Measurements on InP (phase not stated) find a band gap of 1.35 eV (direct, approximate). Within HSE12s, InP (space group P63/mmc) is found to have a calculated electronic band gap of 0.00 eV.
Within hybrid DFT (HSE06), a substitutional Mg impurity at the In site in CuInGeSe4 (space group #82) is found to have a (0/1-) thermodynamic transition level above the valence band edge of 0.07 eV and a (0/1-) thermodynamic transition level below the conduction band edge of 1.67 eV.
Within r2SCAN+rVV10, the (0001) face of lithium barium antimonide LiBaSb (space group #194) (terminated by a half layer of Ba over LiSb) (remark: The ionisation energy lies outside the usual range, so it may be wrong) is found to have an outward relaxation of surface Ba atoms relative to the slab center of -0.40 Å.
RbPuGeS4 (space group P-1) was studied in r2SCAN+rVV10, where its local magnetic moment on Pu equals 4.77 Bohr magnetons.
Within DFT (r2SCAN), aragonite-type LaBO3 is found to have a DOS effective mass m_d* of the conduction band of 12 m_e, an effective density of states at the conduction band edge at room temperature of 1e+21 cm⁻³, a CB1–CB2 separation of 0.00 eV, a hole effective mass of 2.2 m_e, a hole DOS mass m_dh of 6.2 m_e and an effective density of states in the valence band at room temperature of 3.9e+20 cm⁻³.
the palladium telluride PdTe2 (space group #36) was studied in r2SCAN+rVV10, where its CIELAB lightness L* equals 86, its redness (a*) equals -2, its CIELAB b* equals 0.00 and its C*_ab equals 2.
Within r2SCAN shifted to the HSE06 gap, the niobium manganese phosphide NbMn2P12 (space group #15) is found to have a zero-frequency electronic refractive index of 4.05, an electronic part of the relative permittivity (ε_el) of 16.4, a RI at 589 nm of 4.28, a long-wavelength refractive-index anisotropy of 0.097, a double refraction for 589 nm light of 0.122 and a lowest photon energy with direct absorption coefficient α_dir ≥ 1 μm⁻¹ of 1.25 eV.
the Zr-Ru-Al compound Zr3Ru4Al (space group #166) was studied in DFT (r2SCAN), where its ω_p equals 4.17 eV, its root-mean-square Fermi velocity equals 5.36 ×10⁵ m/s, its bulk resistivity × electron mean free path equals 16.4 ×10⁻¹⁶ Ω m², its lowest Drude plasma frequency equals 4.07 eV, its ħω_p (max) equals 4.37 eV and its resistivity–mean free path product along the best axis equals 14.7 ×10⁻¹⁶ Ω m².
Within hybrid DFT (HSE06), the calcium magnesium chromium oxide Ca2MgCrO6 (space group #87) is found to have a formation energy per atom of -2.24 eV per atom.
HfS3(001)/rhombohedral Al2O3(01-12) was studied in r2SCAN+rVV10, where its work of separation equals 0.40 J/m², its closest atomic contact across the interface equals 2.91 Å and its interface dipole (ID) equals -0.49 eV.
Within r2SCAN+rVV10, CuInXeBr4 (space group I-4) is found to have a calculated lowest direct bandgap of 1.83 eV.
Pb2UCl8 (space group C2/m) was studied in r2SCAN+rVV10, where its distance to the convex hull equals 55 meV/atom, its cohesive energy equals 3.81 eV per atom and its D_calc equals 4.77 g/cc.
Within r2SCAN+rVV10 with HSE06 band edges, a P-on-Sb antisite in Sr2ZnSbP (space group #11) (in the growth that favours it most) is found to have an E_f(q = 0, E_F = E_VBM) of 0.48 eV.
NaY(BH4)4 (space group #63) was studied in DFT (r2SCAN), where its conduction-band effective mass equals 1.30 m_e.
the Ca-Ag-Mg compound Ca3AgMg2 (space group #123) was studied in DFT (PBEsol) (remark: without LO-TO splitting), where its highest optical phonon frequency at Γ equals 207 1/cm.
Within DFT (r2SCAN), the strontium tin oxide SrSnO3 (space group #20) is found to have a conduction-band effective mass of 0.34 m_e.
Within r2SCAN+rVV10, Sn-119 Mossbauer data on lanthanum tin bismuth oxide La4SnBiO (space group #63) is found to have a tin isomer shift referenced to SnO2 or CaSnO3 of 1.84 mm/s, a QS(Sn) of -0.26 mm/s, a Sn-site V_zz of 3.03 ×10²¹ V/m² and a η of the EFG at Sn of 0.53.
Within hybrid DFT (HSE06), the sodium lead bromide Na2Pb3Br8 (space group #12) is found to have a calculated electronic band gap of 3.81 eV.
the Sc-Ni-Ga compound Sc5NiGa4 (space group #123) was studied in DFT (r2SCAN), where its K_0 equals 90 GPa.
Within r2SCAN with HSE06 band edges, a substitutional Zr impurity at the Y site in yttrium aluminum fluoride YAlF6 (space group #225) is found to have an unpaired-electron count n_unp at a net charge of +1 of 0.00, an unpaired-electron count n_unp at a net charge of 0 of 1 and an unpaired-electron count n_unp at a net charge of -1 of 2.
Within HSE06+BSE, C10H24P2O4 (space group #12) (at 2 GPa) is found to have an E_b (lowest direct exciton) of 2.716 eV.
Within DFT (r2SCAN), the Zr-Pd-Pt compound ZrPd2Pt8 (space group #12) is found to have an ε_2^inter(0.5 eV) of 151, an ε_2^inter(0.75 eV) of 101, an ε_2^inter(1 eV) of 73, an ε_2^inter(1.25 eV) of 57, an ε_2^inter(1.5 eV) of 42 and an ε_2^inter(2 eV) of 26.
Sr2InSbSe5 (space group #36) was studied in r2SCAN+rVV10, where its DOS effective mass m_d* of the conduction band equals 0.27 m_e, its effective density of states at the conduction band edge at room temperature equals 3.6e+18 cm⁻³, its CB1–CB2 separation equals 0.15 eV, its hole effective mass equals 0.52 m_e, its hole DOS mass m_dh equals 0.91 m_e and its effective density of states in the valence band at room temperature equals 2.2e+19 cm⁻³.
When Cd0.5Zn0.5S0.5Se0.5 (wurtzite, P63mc) is measured, the band gap is 2.45 eV (film, 300 K, optical transmission). Within hybrid DFT (HSE06), CdZnSSe (space group P3m1) is found to have a calculated electronic band gap of 2.23 eV.
Within DFT (r2SCAN), the sodium titanium fluoride Na2TiF6 (space group #189) (remark: doubtful) is found to have a direction-averaged hole mass m_h (harmonic mean) of 5.473 m_e.
Within r2SCAN+rVV10, Au(110)/KHoS2(10-14) (remark: this method failed a lab check: work of separation) is found to have a work of separation of 1.10 J/m².
MnFeGe (space group Pmmn) (+0.8% biaxial strain in the (001) plane) was studied in MACE-MPA-0 (machine-learned potential), where its elastic strain energy equals 1.295 meV/atom and its mean in-plane normal stress in the tension-positive convention equals 1.915 GPa.
Within DFT (r2SCAN), Rb2UO4 (space group I4/mmm) (at 300 K) is found to have a lattice contribution to the thermal conductivity parallel to a of 4.3 W/(m K), a lattice thermal conductivity along [010] of 4.3 W/(m K) and a LTC along the c-axis of 1.6 W/(m K).
Within DFT (r2SCAN), CsLuW2O8 (space group P2/c) is found to have a bulk modulus divided by modulus of rigidity of 1.44, a longitudinal wave speed c_L of 3.40 km/s, a transverse sound velocity of 2.04 km/s, an average sound speed v_avg of 2.26 km/s, a Debye temperature θ_D of 273 K and a minimum lattice thermal conductivity κ_min of 0.69 W/(m K).
Within DFT (r2SCAN), CuGaTeS (space group #24) is found to have an isotropic average of the electronic dielectric tensor of 9.77.
the Ti-Ni-Pt compound TiNi2Pt (space group #63) was studied in DFT (r2SCAN), where its elastic constant C11 equals 370 GPa, its elastic constant C12 equals 167 GPa, its elastic constant C13 equals 147 GPa, its elastic constant C22 equals 379 GPa, its elastic constant C23 equals 132 GPa and its elastic constant C33 equals 401 GPa.
Zn4B6O12Te (space group #217) (at 300 K) was studied in DFT (r2SCAN), where its lattice thermal conductivity without isotope scattering equals 15 W/(m K), its constant-volume volumetric heat capacity ρc_v equals 2.39 MJ/(m³ K), its anharmonic phonon linewidth as a percentage of phonon frequency (weighted by heat capacity) equals 0.99 and its percentage ratio of third-order to harmonic forces under classical thermal sampling equals 12.